Calculated properties

Q: What does DFT-r2SCAN give for Li10 O10 Pb1 Si2 [C2/m]?
A: The strongest infrared line is 927 cm-1, the strongest infrared line's intensity is 1064 km/mol, the total infrared intensity is 12985 km/mol and the highest polar longitudinal frequency is 1016 cm-1.

Task: estimate the DFT-r2SCAN result for SrO [P42/mnm].
Answer: lowest optical phonon at the zone centre (negative if imaginary) 46.32 cm⁻¹

Task: estimate the DFT-HSE06 result for Al4 Cu4 P12 Se4 Si7 [P-4].
Answer: volume 19.4 Å³/atom

Q: What does DFT-r2SCAN give for a configurationally random alloy of NixCo1−xSi2 (x = 0.238) [Fm-3m]?
A: The volume is 12.6 Å³/atom.

Q: What does DFT-r2SCAN give for B4 Co5 Sc2 [Fmmm]?
A: The field gradient Vzz (Sc) is 2.56 ×10²¹ V/m², the field gradient's asymmetry (Sc) is 0.82, the quadrupole coupling size (Sc) is 13.6 MHz, the highest NQR line (Sc) is 2.71 MHz, the field gradient Vzz (B) is 0.92 ×10²¹ V/m² and the field gradient's asymmetry (B) is 0.74.

Task: estimate the DFT-PBEsol result for GaP [P-6m2].
Answer: volume 17.0 Å³/atom
When GaP (F-43m) is measured, the volume is 20.24 Å³/atom (diffraction).

Task: estimate the DFT-r2SCAN result for F12 Li1 Rh3 Tl2 [R-3m].
Answer: formation energy -2.01 eV/atom

Task: estimate the SevenNet-l3i5 (machine-learned potential) result for In2 Rh2 Sn1 [P-3m1] (+3% biaxial strain in the (0001) plane).
Answer: lowest optical phonon at the zone centre (negative if imaginary) 64.54 cm⁻¹

Q: What does r²SCAN+U give for FeV2O6 [C2/m] (at 600 K)?
A: The median speed (heat carriers along the best direction) is 3.0 km/s and the median lifetime (heat carriers along the best direction) is 0.38 ps.

Task: estimate the r²SCAN+rVV10 with HSE06 band edges result for Fm-3m SrS(100) on R-3m CuGaO2(01-12).
Answer: valence offset (film less substrate) -0.105 eV and conduction offset (film less substrate) 0.871 eV

Task: estimate the DFT-r2SCAN result for Ac1 Hf2 N3 (105) [Immm].
Answer: surface energy 1.41 J/m2

Q: What does DFT-r2SCAN give for C4 Fe1 Ho2 (011) [Ibam] (C termination above HoC)?
A: The tensile surface stress averaged over directions is -0.2 N/m.